First-principles data

Within hybrid DFT (HSE06), MgCdTe₂ (P4̄m2) is found to have a ΔH_f of -0.82 eV/atom. In experiments on TlAgTe (Pnma), the formation enthalpy is -63.59 kJ/mol (298 K, EMF). Within DFT-PBEsol, TlAgTe (Pnma) is found to have a ΔH_f of -0.17 eV/atom. Within r²SCAN+rVV10, RuPo2 (Pnnm) is found to have a ΔH_f of -0.06 eV/atom. Experiment gives CsCl (CsCl type, Pm-3m) a formation enthalpy of -433 kJ/mol (298 K). B1 cesium chloride was studied in DFT-PBEsol, where its ΔH_f equals -2.01 eV/atom. K2ZnP2O7 (P42/mnm) was studied in r²SCAN+rVV10, where its ΔH_f equals -2.42 eV/atom. Within DFT (r2SCAN), YPd₂Si₂ (I4/mmm) is found to have a ΔH_f of -0.98 eV/atom. Within DFT (r2SCAN), Sr₂PbTeO₆ (C2/m) is found to have a ΔH_f of -2.09 eV/atom. ilmenite NaSbO3 (R-3) was studied in DFT-PBE, where its ΔH_f equals -1.59 eV/atom. Within DFT-PBEsol, Mg₄Pt₄Ag₂Ge₅ (I4̄) is found to have a ΔH_f of -0.37 eV/atom. Within r²SCAN+rVV10, Cu₂BrCl (I4̄2d) is found to have a ΔH_f of -0.44 eV/atom. Within DFT (r2SCAN), LiCuI₂ (I4̄2d) is found to have a ΔH_f of -0.78 eV/atom. Within DFT (r2SCAN), SrIBrF (C2/m) is found to have a ΔH_f of -2.50 eV/atom.